Ca₃Ga₄O₉ (space group Cmm2) by DFT-HSE06 -> electronic contribution to the dielectric constant 3.12, n 1.77, optical birefringence 0.001, normal-incidence reflectance below the band gap 0.077, optical polarizability 21.1 Å³ per formula unit
BiMg₂VO₆ (space group Pnma) by DFT-HSE06 -> electronic contribution to the dielectric constant 3.62, n 1.90, optical birefringence 0.137, normal-incidence reflectance below the band gap 0.097, optical polarizability 14.7 Å³ per formula unit
MoN₂F₅ (space group Immm) by DFT-HSE06 -> electronic contribution to the dielectric constant 2.14, n 1.46, optical birefringence 0.034, normal-incidence reflectance below the band gap 0.035, optical polarizability 8.44 Å³ per formula unit
SbAsTe3 (space group C2/m) by DFT-r2SCAN -> electronic contribution to the dielectric constant 33.79
MgInGaTe₄ (space group I4̄) by DFT-HSE06 -> electronic contribution to the dielectric constant 7.49, n 2.74, optical birefringence 0.030, normal-incidence reflectance below the band gap 0.216, optical polarizability 38.1 Å³ per formula unit
SnNbO₄ (space group Cm) by DFT-HSE06 -> electronic contribution to the dielectric constant 5.31, n 2.30, optical birefringence 0.046, normal-incidence reflectance below the band gap 0.156, optical polarizability 11.2 Å³ per formula unit
TeO₂ (space group Pmc2₁) by DFT-HSE06 -> electronic contribution to the dielectric constant 4.52, n 2.13, optical birefringence 0.206, normal-incidence reflectance below the band gap 0.130, optical polarizability 5.82 Å³ per formula unit [measured: TeO2 (P41212): refractive index = 2.27 (at 633 nm); TeO2 (alpha, tetragonal paratellurite, P41212): electronic permittivity = 5.38 (single crystal, along c, 300 K, FT-IR reflectance); TeO2 (tellurite, Pbca): size of the birefringence = 0.35 (single crystal, at 671 nm)]
LaY₃O₆ (space group C2) by DFT-HSE06 -> electronic contribution to the dielectric constant 3.57, n 1.89, optical birefringence 0.004, normal-incidence reflectance below the band gap 0.095, optical polarizability 17.4 Å³ per formula unit
CaCoN (space group P4/mmm) by r2SCAN+U and PBEsol+U -> electronic contribution to the dielectric constant 13.1, ionic part of the relative permittivity 7.31, n 3.62, optical birefringence 0.215, normal-incidence reflectance below the band gap 0.321, optical polarizability 8.85 Å³ per formula unit
KCrP₂S₇ (space group C2) by r2SCAN and HSE06 -> electronic contribution to the dielectric constant 4.63, ionic part of the relative permittivity 4.99, n 2.15, optical birefringence 0.432, normal-incidence reflectance below the band gap 0.134, optical polarizability 34.6 Å³ per formula unit
BaMgSe₂ (space group Cmcm) by r2SCAN and r2SCAN+rVV10 (remark: has imaginary modes) -> electronic contribution to the dielectric constant 4.89, n 2.21, optical birefringence 0.031, normal-incidence reflectance below the band gap 0.142, optical polarizability 15.8 Å³ per formula unit, maximum polar LO phonon wavenumber 352 1/cm
LiGaBr₃ (space group P2₁/m) by r2SCAN and r2SCAN+rVV10 -> electronic contribution to the dielectric constant 3.57, ionic part of the relative permittivity 4.99, n 1.89, optical birefringence 0.031, normal-incidence reflectance below the band gap 0.095, optical polarizability 14.6 Å³ per formula unit
K₂SrP₄O₁₂ (space group I4̄) by DFT-r2SCAN -> electronic contribution to the dielectric constant 2.35, ionic part of the relative permittivity 3.55, n 1.53, optical birefringence 0.020, normal-incidence reflectance below the band gap 0.044, optical polarizability 20.8 Å³ per formula unit
BaMnO₃ (space group P6₃cm) by DFT-HSE06 -> electronic contribution to the dielectric constant 4.53, n 2.13, optical birefringence 0.494, normal-incidence reflectance below the band gap 0.130, optical polarizability 8.89 Å³ per formula unit
BaMg₂Bi₂ (space group P3̄m1) by DFT-HSE06 -> electronic contribution to the dielectric constant 10.6, n 3.26, optical birefringence 0.017, normal-incidence reflectance below the band gap 0.281, optical polarizability 30.8 Å³ per formula unit
Sr₃Sc₂MoO₉ (space group C2/m) by DFT-r2SCAN (remark: has imaginary modes) -> electronic contribution to the dielectric constant 4.79, n 2.19, optical birefringence 0.026, normal-incidence reflectance below the band gap 0.139, optical polarizability 26.0 Å³ per formula unit, maximum polar LO phonon wavenumber 805 1/cm